## PbCu2(SeO3)3 in P-1
r2SCAN+U results
average volume per atom: 14 Å3/atom

## Sc₄NiIn₁₂ in Im3̄m
r²SCAN results
λ at the reflectance dip: 390 nm
reflectance R(λ_dip): 56 %

## GeSe(100) with a SnSe₂(0001) overlayer
r2SCAN+rVV10 with HSE06 band edges results
hole barrier from SnSe₂ into GeSe: -0.866 eV
electron barrier from GeSe into SnSe₂: -0.929 eV

## MgTa2N3 in P63/mcm, (11-20) surface
LDA results
γ_surf: 2.7 J/m²

## vacancy-ordered double perovskite Cs₂ZrBr₆
PET-OMat-S+D3(BJ) (machine-learned potential) results
wavenumber of the lowest-lying optical phonon at the Brillouin zone centre (negative if imaginary): 29.65 cm⁻¹

## SrIrSn5 in P4/mmm
r²SCAN results
R(450 nm): 60 %
R(550 nm): 58 %
R(633 nm): 60 %
R(650 nm): 60 %

## Sr3AcV2O8 in C2
r2SCAN+U results
average QTAIM charge of Sr: 1.59 e
average QTAIM charge of Ac: 2.22 e
average QTAIM charge of V: 2.05 e
average QTAIM charge of O: -1.39 e

## RbSb in P212121
vdW-DF3-opt2 results
formation energy per atom: -0.5 eV per atom
experiment: formation enthalpy -100 kJ/mol (298.15 K, National Bureau of Standards selected value)

## F-43m ZnSe(110) on I-4 Hg2GeSe4(001), fit 2
r2SCAN+rVV10 results
ideal work of separation (W_sep): 0.272 J/m²
minimum interfacial distance: 2.78 angstrom
interface dipole: 0.0372 eV

## Zr₅In₃ in Cmmm
HSE12s results
mean density of states in a window of roughly ±0.2 eV centred on E_F: 0.711 states/eV per atom

## Al2In2P2AsSb in P1
SOGGA results
average volume per atom: 25 Å3/atom

## PbCdSe₂ in P6₃mc, (101̄0) slab, 7.3 Å thick layer
HSE06@PBE results
E_vac − E_VBM: 5.7 eV

## Zr₂MnAu in P4/mmm
r²SCAN results
volume-normalised absorption cross-section of a small spherical particle in water over 400–700 nm: 19 μm²/μm³
volume-normalised absorption cross-section of a small spherical particle in water over 700–1350 nm: 5.4 μm²/μm³

## GaAs on Ge(110) with N incorporated on Ge sites at the interface, 1.46 × 10¹⁴ atoms per square centimeter
HSE06 results
E(impurity at interface) − E(impurity in bulk Ge): -0.33 eV

## Ag4HgGe2S7 in Cc, Ge on Hg's site, in the growth that favours it most
r2SCAN with HSE06 band edges results
remark: further charges may be stable
defect formation energy of the +2 charge state for E_F at the valence band edge: -0.83 eV
defect formation energy of the +1 charge state for E_F at the valence band edge: -0.09 eV
defect formation energy of the 0 charge state for E_F at the valence band edge: 0.52 eV

## Nb₃Te₂ in P2₁/m
r²SCAN results
K_0: 91 GPa